Nd₃Ba₃NaSi₆O₂₀ [Ama2, orthorhombic] by r²SCAN => electric field gradient V_zz at Na -0.78 ×10²¹ V/m², Na quadrupolar asymmetry parameter η_Q 0.75, absolute value of eQV_zz/h at the sodium nucleus 1.96 MHz, maximum sodium nuclear quadrupole resonance (NQR) frequency 1.07 MHz
La6Si11 [P21/c] by r²SCAN => La-5d N(E_F) per eV per La atom 0.43, La-4f N(E_F) per eV per La atom 0.11, Si-3p N(E_F) per eV per Si atom 0.19
AlRh₂Sc₃ [P4/mmm, tetragonal] by r²SCAN => Sc-3d N(E_F) per eV per Sc atom 0.39, Rh-4d N(E_F) per eV per Rh atom 0.41, Al-3p N(E_F) per eV per Al atom 0.24
Rb2SiO3 [P21/c] by r²SCAN => hull distance 0.0 meV/atom, crystal binding energy relative to isolated atoms 4.95 eV/atom, density 3.64 g/cm³
Zn₂HgS₃ [Fdd2, orthorhombic], Al substituting for Zn, site at 0 0 1.0, multiplicity 8, Wyckoff letter a by r2SCAN with HSE06 band edges => charge-state transition level (+1/0) referenced to the VBM 2.09 eV, charge-state transition level (+1/0) under the CBM 0.02 eV
AlAuLa₂ [P4/mmm, tetragonal] by r²SCAN => nearest-neighbour bond length d(La–Au) 3.26 Å, nearest-neighbour bond length d(La–Al) 3.32 Å
high-pressure delta-vanadium pentoxide by HSE06 => calculated E_g (direct) 2.82 eV, calculated energy gap including spin-orbit interaction 2.64 eV [observed: V2O5 (Pmmn): smallest direct gap = 2.3 eV (powder, diffuse reflectance), band gap = 2.1 eV]
ZnLa₂BaO₅ [I4/mcm, tetragonal], F substituting for O, on the 4c site with fractional coordinates (0, 0, 0) by r2SCAN with HSE06 band edges => charge-state transition level (+1/0) referenced to the VBM 4.64 eV, charge-state transition level (+1/0) under the CBM 0.01 eV
YInWO6 [P42nm], holes by r2SCAN + spin-orbit coupling => 300 K Seebeck coefficient when doped to 1e+18 carriers per cubic centimeter 606 uV/K, 300 K Seebeck coefficient when doped to 1e+19 carriers per cubic centimeter 408 uV/K, 300 K Seebeck coefficient when doped to 1e+20 carriers per cubic centimeter 217 uV/K, 300 K Seebeck coefficient when doped to 1e+21 carriers per cubic centimeter 64 uV/K
Zn2GaIn [Pmma], on the lattice of Zn2GaAl by PBEsol => density of states within about 0.2 eV of the Fermi energy 0.295 states/eV per atom
Fe₆O₇F₅ [C2, monoclinic] by r2SCAN+U => hull distance 51 meV/atom, density 4.58 g/cm³
amorphous 54.3ZrO₂·30.9HfO₂·6.4Lu₂O₃·8.5TiO₂ by r2SCAN+rVV10 (remark: a learned potential made the glass; this method failed its lab check; its conductivities tend to be low) => thermal conductivity (Allen-Feldman, 300 K) 0.907 W/(m·K), thermal diffusivity D at T = 300 K 0.358 mm²/s
Ga₂Ag₂Te₃Se [C2, monoclinic] by r2SCAN+rVV10 => hull distance 9 meV/atom, crystal binding energy relative to isolated atoms 3.17 eV/atom, density 5.92 g/cm³, SOC-corrected formation energy -0.340 eV/atom
Pt₉CrV₂ [P4/mmm, tetragonal] by r²SCAN (remark: metallic, and in good metals electrons carry most of the heat) => bulk modulus divided by modulus of rigidity 2.27, P-wave velocity V_P 4.71 km s⁻¹, transverse elastic wave velocity v_t 2.48 km s⁻¹, average elastic wave velocity v_m 2.78 km s⁻¹, Debye temperature 337 K, theoretical minimum κ_L 0.89 W/(m·K)
Ca4SbNTe [Cmcm] by r2SCAN+rVV10 => average QTAIM charge of Ca 1.41 e, average QTAIM charge of Sb -2.06 e, average QTAIM charge of N -2.03 e, average QTAIM charge of Te -1.56 e
Ga₈YCa₂ [Immm, orthorhombic] by r²SCAN => Ca-3d N(E_F) per eV per Ca atom 0.26, Y-4d N(E_F) per eV per Y atom 0.76, Ga-4s N(E_F) per eV per Ga atom 0.036, Ga-4p N(E_F) per eV per Ga atom 0.20
AmKPO₄ [Pnma, orthorhombic] by r²SCAN => highest spin moment in any atom-centred sphere 6.36 Bohr magnetons, energy difference E_non-AM − E_AM between the most stable non-altermagnetic and altermagnetic orders -0.5 meV per magnetic atom
LaAgOTe [P4/nmm], V on La's site by r2SCAN with HSE06 band edges (remark: further charges may be stable) => zero-phonon line for electron capture in charge state 0 1.49 eV, Franck-Condon shift d_FC for capture of an electron by a center of charge 0 0.88 eV, ⟨ħω⟩ (e⁻ capture, initial q = 0) 41 meV, Huang–Rhys factor (lower bound) for electron capture in the 0 charge state 21.4, luminescence band maximum for radiative capture of an electron by the defect with charge 0 0.61 eV
Ag2Cr2O7 [P-1] by r²SCAN => energy separation ΔE to the next valence band 0.09 eV
Mn₄P₆N₁₂S [I4̄3m, cubic] by r²SCAN => average electron effective mass 6.30 mₑ
AlCrSi₂ [Cmcm, orthorhombic] by r²SCAN => E_form -0.04 eV/atom
NiGe2 [Cmce], +2% biaxial strain in the (010) plane by r²SCAN (remark: doubtful) => energy difference ΔE with respect to the unstrained lattice 8.251 meV/atom
AmFr₂Br₄ [I4/mmm, tetragonal] by r2SCAN+rVV10 => m*_DOS (electrons) 0.20 mₑ, effective density of states for electrons at T = 300 K 2.3e+18 per cm³, E(next same-spin CB) − E(lowest CB) 0.13 eV, energy separation to the opposite-spin conduction band minimum 0.11 eV, valence-band hole effective mass 3.3 mₑ, hole density-of-states effective mass 4.1 mₑ
RuWVTa [P4mm, tetragonal] by rev-vdW-DF2 => density of states within about 0.2 eV of the Fermi energy 0.519 states/eV per atom, average Fermi velocity 3.237 10⁵ m/s
amorphous Si₄₇Te₅₃ by r2SCAN+rVV10 (remark: a learned potential made the glass) => average Born effective charge of Si 1.20 e, average Born effective charge of Te -1.06 e
PdAu4Ag5 [P4/mmm], neutral Pd-on-Au antisite (site 2 of 2), 40-atom cell, from the pure elements by SevenNet-0 (machine-learned potential) => formation energy -0.13 eV
YAlO3 [Cmcm] by r2SCAN + spin-orbit coupling => spin-splitting energy ΔE (VB) 0.00 meV, linear spin-splitting coefficient for holes 0.00 eV Å, conduction band spin-splitting energy 0.00 meV, spin-splitting coefficient α_CB 0.00 eV Å
CuGe₂P₃ [Cc, monoclinic], p-type carriers by HSE06 + spin-orbit coupling => maximum PF/τ at 300 K 7.9 ×10¹⁰ W/(m K² s), maximum PF/τ at 600 K 25 ×10¹⁰ W/(m K² s), maximum PF/τ at 900 K 46 ×10¹⁰ W/(m K² s)
cesium hexafluoroantimonate (CsSbF₆) [Fm3̄m, cubic] by HSE06 => calculated band-gap energy 8.02 eV
FeMnSi₂O₆ [C2/c, monoclinic], temperature: 300 K by r2SCAN+U => cutoff frequency for 50% of the phonon heat transport 71 cm^-1, cutoff frequency for 90% of the phonon heat transport 297 cm^-1
Y₂Se₂Te(010) [Immm, orthorhombic], thickness t = 8.4 Å by HSE06 => mean nearest-neighbour (NN) spacing 2.831 Å, z_max − z_min of the slab's atomic positions 6.814 Å, shortest interatomic contact 2.722 Å
MoScO₂ [P3̄, trigonal] by r²SCAN => mean atomic volume 11.9 Å³ per atom